Simulation summary

Within r²SCAN, the (001) surface of K2BeO2 in P21/c is found to have a surface ionization energy of 1.91 eV.
Within HSE06, Au₂S in Pbcm is found to have a computed band gap of 2.19 eV.
Within LDA, a neutral N-site vacancy (VN) (next to 2 Mg and 3 Sn) in MgSnN₂ in P-6m2 (calculated in a cell of 32 atoms) (remark: doubtful) is found to have a density of states within about 0.4 eV of the Fermi level of 0.097 states/eV per atom.
Mg₃As₂ in I-42d was studied in r2SCAN+rVV10, where its formation energy equals -0.75 eV per atom. In the lab, Mg3As2 (phase not stated) shows a formation enthalpy of -88.8 kcal/mol, or -0.77 eV/atom (298 K).
Within r2SCAN+rVV10, WSe₆ICl₆ in P-1 is found to have a density of 4.28 g/cm³, an energy above competing phases of 10 meV/atom and a cohesive energy of 2.97 eV/atom.
Within r²SCAN, Sr3TeS2 in P-3m1 is found to have a volume of 30.7 Å³ per atom.
The (001) surface of AuBe in P213 (4.7 Å film) was studied in r2SCAN+D3(BJ)-ATM, where its work function equals 4.73 eV.
Within r²SCAN, LuCo4As2 in P42/mnm is found to have a volume of 13.8 Å³ per atom.
Within r²SCAN, K₂LuInSe₄ in R-3m is found to have a volume of 27.6 Å³ per atom.
antifluorite Li₂O was studied in WC, where its computed band gap equals 4.90 eV. Experimentally, it has a band gap of 8.0 eV.
Within r2SCAN+rVV10, YAuTe₂ in P3m1 is found to have a density of 7.40 g/cm³, an energy above competing phases of 118 meV/atom and a cohesive energy of 4.24 eV/atom.
Within r²SCAN, CaAl₂S₄ in I-4 is found to have a density of 2.28 g/cm³, an energy above competing phases of 49 meV/atom and a cohesive energy of 4.60 eV/atom.
CuHfTaS₅ in P2₁/m was studied in r2SCAN+rVV10, where its electron effective mass equals 0.57 electron masses.
Within r2SCAN+rVV10, PbCuI3 in R-3 is found to have a shear modulus of 7 GPa and a Young's modulus of 19 GPa.
TaNbMoP₃ in P3m1 was studied in r²SCAN, where its elastic constant C33 equals 440.0 GPa, its elastic constant C44 equals 188.9 GPa, its Drude plasma energy (mean over directions) equals 3.378 eV, its Drude plasma energy (in the basal plane) equals 3.451 eV, its Drude plasma energy (along c) equals 3.225 eV and its resistivity times mean free path, ρλ (mean over directions) equals 18.99 10⁻¹⁶ Ω m².
Within r2SCAN+U, a neutral O-site vacancy (VO) in O1-CoO₂ in P-3m1 (O-rich limit) is found to have a formation energy of 1.73 eV.
LiBaPO4 in P31c was studied in r²SCAN, where its formation energy equals -2.93 eV per atom.
Ca2PdPt2 in Immm was studied in PBEsol, where its density equals 9.37 g/cm³ and its states at Fermi level equals 0.38 per eV per atom.
Within r2SCAN+U, LiMn₃O₂F₃ in P-4m2 is found to have a volume of 12.1 Å³ per atom.
Within PBE, CsIF4 in I4/mcm is found to have a volume of 25.6 Å³ per atom.
rutile GeO2 in P42/mnm (-3.6% biaxial strain in the (001) plane) was studied in PBEsol (remark: without LO-TO splitting), where its highest zone-center phonon equals 888 cm⁻¹. In experiments on unstrained GeO2 (rutile, P42/mnm), the highest zone-centre phonon is 870 cm⁻¹ (single crystal, B2g, Raman).
TiAl₂Si in P4/nmm was studied in PBE, where its formation energy equals -0.37 eV per atom.
Within r2SCAN+rVV10, BaZnAl in Pmma is found to have a magnetic moment of 0.00 μB per atom.
AlB2-type NbB₂ in P6/mmm (uniaxial strain ε = -0.5% along [0001]) was studied in WC, where its computed band gap equals 0.00 eV. Experimentally, unstrained NbB2 (P6/mmm) has a band gap of 0 eV (a metal, no gap).
Within r2SCAN+rVV10, Ba2ScAlTe2Se3 in Cmc21 is found to have a volume of 31.0 Å³ per atom.
Within PBEsol, YCl₃ in P6₃/m is found to have a static dielectric constant of 9.1.
RuSeS in P2₁3 was studied in r²SCAN, where its volume equals 16.3 Å³ per atom.
Within r²SCAN, Li3CrH2O2 in Cmmm is found to have a magnetic moment of 0.00 μB per atom.
inverse perovskite Dy₃InN was studied in a learned potential, quasi-harmonic to first order, on a structure that the potential relaxed and DFT didn't, where its mean linear thermal expansion at 300 K by a learned potential equals 8.3 10⁻⁶/K, its mean linear thermal expansion from 300 to 1000 K by a learned potential equals 8.9 10⁻⁶/K, its mean Grüneisen parameter at 300 K by a learned potential equals 1.35, its thermal pressure coefficient at 300 K by a learned potential equals 2.39 MPa/K, its thermal expansion along a at 300 K by a learned potential equals 8.3 10⁻⁶/K and its thermal expansion along b at 300 K by a learned potential equals 8.3 10⁻⁶/K.
Within a learned potential, harmonic, on a structure that the potential relaxed and DFT didn't, KNaAl₂B₂O₇ in P321 is found to have a lowest optical phonon at Γ (negative if imaginary) by a learned potential of -52 cm⁻¹, a highest phonon at Γ without the LO shift by a learned potential of 1413 cm⁻¹, a lowest phonon among the waves that double the cell (negative if imaginary) by a learned potential of -77 cm⁻¹, a most imaginary phonon (negative, or 0 if there is none) by a learned potential of -77 cm⁻¹ and a top of the phonon spectrum by a learned potential of 1426 cm⁻¹.
Within HSE06, KTlTe₂ in P-6m2 is found to have a computed least direct gap of 1.22 eV.
Ba₂ThSnO₆ in R-3 was studied in r²SCAN, where its density equals 7.38 g/cm³, its energy above competing phases equals 28 meV/atom and its cohesive energy equals 6.09 eV/atom.